Simulation summary

## A15 Ta3Si (space group Pm-3n)
TM results
formation energy from the elements: -0.34 eV per atom
experimental value: Ta3Si (P42/n): formation enthalpy -154 kJ/mol (298 K)

## BiZnNa(112) slab (space group Pnma)
r2SCAN+rVV10 results
E_surf: 0.48 J/m^2

## Bi₃Au₂ (space group P6₃/mmc)
r2SCAN+SOC results
density of states N(E) averaged over approximately E_F ± 0.4 eV: 0.414 states/eV per atom

## zinc-blende ZnSe (space group F-43m)
r2SCAN meta-GGA results
volume: 22.8 Å³ per atom
experimental value: volume 22.55 Å³/atom (diffraction)

## LaPd4Bi4 (space group I4/m)
r2SCAN+rVV10 results
elastic constant C11: 86.1 GPa
elastic constant C12: 46.0 GPa
elastic constant C13: 61.0 GPa
elastic constant C33: 116 GPa
elastic constant C44: 18.6 GPa
elastic constant C66: 28.4 GPa

## Sr₃Te₂S (space group P3̄m1), conduction electrons
HSE06+SOC results
S (300 K, doping 1e+18 cm⁻³): -484 uV/K
S (300 K, doping 1e+19 cm⁻³): -289 uV/K
S (300 K, doping 1e+20 cm⁻³): -116 uV/K
S (300 K, doping 1e+21 cm⁻³): -29 uV/K

## Ga₂GeS (space group I4̄2d), 600 K
r2SCAN meta-GGA results
κ_lat (a axis): 4.3 W/(m·K)
LTC along the b-axis: 4.3 W/(m·K)
LTC along the c-axis: 4.3 W/(m·K)

## Mn3GaC2 (space group P63/mmc)
r2SCAN meta-GGA results
unscreened Drude plasma frequency ħω_p: 3.03 eV
lowest unscreened intraband plasma energy over electric-field directions: 0.98 eV
energy of the lowest-lying plasmon: 12.91 eV
solar energy absorption of an opaque layer: 46 %
VLT (10 nm film): 19 %
hyperbolic spectral bandwidth Δ(ħω): 0.00 eV

## LaCOB (space group Cm)
r2SCAN meta-GGA results
remark: signs depend on the cell's orientation
piezoelectric matrix element d11 (strain-charge form): 2.4 pC/N
piezoelectric matrix element d12 (strain-charge form): 2.7 pC/N
piezoelectric matrix element d13 (strain-charge form): -3.5 pC/N
piezoelectric matrix element d15 (strain-charge form): 7.6 pC/N
piezoelectric matrix element d24 (strain-charge form): 7.8 pC/N
piezoelectric matrix element d26 (strain-charge form): 17.3 pC/N

## ScLuTe₂BrCl (space group Pmm2), biaxially strained by -1.5% in the (001) plane
rVV10 results
theoretical E_g (direct): 0.659 eV

## Co₂YGe₂ (space group I4/mmm)
r2SCAN meta-GGA results
mean Bader effective charge Q_B of Y: 1.74 e
mean Bader effective charge Q_B of Co: -0.30 e
mean Bader effective charge Q_B of Ge: -0.57 e

## NiTiP₂O₈ (space group C2/m)
r2SCAN meta-GGA results
shear elastic modulus: 72 GPa
Young modulus: 174 GPa

## CeCaRbCl₆ (space group P3̄1c)
r2SCAN+U results
total magnetic moment per atom: 0.11 Bohr magnetons per atom

## neodymium oxychloride (space group P4/nmm)
r2SCAN meta-GGA results
remark: 4f levels left out
energy above hull (E_hull): 0.0 meV/atom
D_calc: 5.82 g/cm3

## Co₃VTi₄ (space group Pmmm)
r2SCAN meta-GGA results
shear elastic modulus: 79.1 GPa
Young modulus: 200 GPa
Poisson ratio: 0.26
D_calc: 6.27 g/cm3
bulk modulus (K): 141 GPa
universal elastic anisotropy (A_U): 0.01

## Ca4CuIn12 (space group Im-3m)
r2SCAN meta-GGA results
B_0: 47 GPa

## L10 NiPt (space group P4/mmm), (101) surface
r2SCAN meta-GGA results
work function φ: 5.14 eV

## KCdP (space group P4/nmm)
r2SCAN+rVV10 results
energy above hull (E_hull): 0.0 meV/atom
cohesive energy per atom: 2.41 eV per atom
D_calc: 4.00 g/cm3

## lutetium(III) bromide (space group C2/m)
HSE06 hybrid DFT results
theoretical band-gap energy: 5.05 eV

## zinc gallium selenide (space group P4̄2m), missing selenium atom
DD-RSH-CAM results
(2+/0) CTL above the VBM: 1.27 eV
(2+/0) CTL below the CBM: 1.33 eV
(0/2−) CTL above the VBM: 2.41 eV
(0/2−) CTL below the CBM: 0.19 eV

## ScYS (space group P3m1)
r2SCAN meta-GGA results
mean imaginary part of the interband dielectric function from 800 to 2500 nm: 26

## Np₂Al₂O₅ (space group P4/mmm)
r2SCAN+U results
formation energy from the elements: -3.15 eV per atom

## AuPS₄ (space group P1̄), chlorine replacing sulfur, Wyck. 2i, x/a = 0.33, y/b = 0.97, z/c = 0.83
HSE06 hybrid DFT results
(+/0) CTL above the VBM: 0.56 eV
(+/0) CTL below the CBM: 1.31 eV
(0/−) CTL above the VBM: 1.42 eV
(0/−) CTL below the CBM: 0.45 eV

## NbZrGe (space group Pnma)
r2SCAN meta-GGA results
B_0: 155 GPa

## Mg7Ni4V4O17 (space group P-1)
HSE06 hybrid DFT results
volume: 9.7 Å³ per atom

## amorphous Si–N–O (40 at.% Si, 40 at.% N and 20 at.% O), palladium replacing silicon
HSE06 hybrid DFT results
remark: this method missed its lab check in oxides; a learned potential made the glass
trap level σ over sites (vertical transition -1 → -2, energies from E_v): 0.34 eV
trap level σ over sites (vertical transition -2 → -1, energies from E_v): 0.41 eV

## Ba2RhBiN (space group P4/mmm)
r2SCAN+rVV10 results
bare plasma frequency ω_pl: 4.12 eV
√⟨v_F²⟩: 6.76 ×10⁵ m/s
ρ_0λ product: 20.7 ×10⁻¹⁶ Ω m²
smallest principal plasma frequency: 1.82 eV
maximum Drude plasma frequency: 6.66 eV
resistivity–mean free path product along the best axis: 8.36 ×10⁻¹⁶ Ω m²

## rhabdophane-type neodymium orthophosphate
r2SCAN meta-GGA results
remark: signs depend on the cell's orientation
linear EO (Pockels) coefficient r41: 0.06 pm/V

## AlPd₂MgBa₂ (space group Ibam)
r2SCAN+rVV10 results
Ba 5d projected DOS at the Fermi level (states/eV per Ba atom): 0.93
Pd 4d projected DOS at the Fermi level (states/eV per Pd atom): 0.19
Al 3p projected DOS at the Fermi level (states/eV per Al atom): 0.79

## CoFeHf₂ (space group P4/mmm)
r2SCAN meta-GGA results
L*: 74
a* (CIELAB colour): -1
yellowness (b*): -3
chroma in the CIE L*a*b* colour space: 3

## zirconium oxide (space group Pca2₁), (010)-plane biaxial strain: +3%, cell clamped out of plane
HSE06+BSE results
binding energy of the lowest zero-momentum exciton: 0.549 eV
refractive index at 589 nm including excitonic effects: 2.326
experimental value: unstrained ZrO2 (phase not stated): refractive index 2.19

## PrAgPb (space group P63mc)
HSE06 hybrid DFT results
intrinsic Seebeck coefficient along the a axis at 300 K: -14 uV/K
intrinsic Seebeck coefficient along the a axis at 600 K: -20 uV/K
intrinsic Seebeck coefficient along the a axis at 900 K: -22 uV/K
S_c (undoped, 300 K): -29 uV/K
S_c (undoped, 600 K): -50 uV/K
S_c (undoped, 900 K): -58 uV/K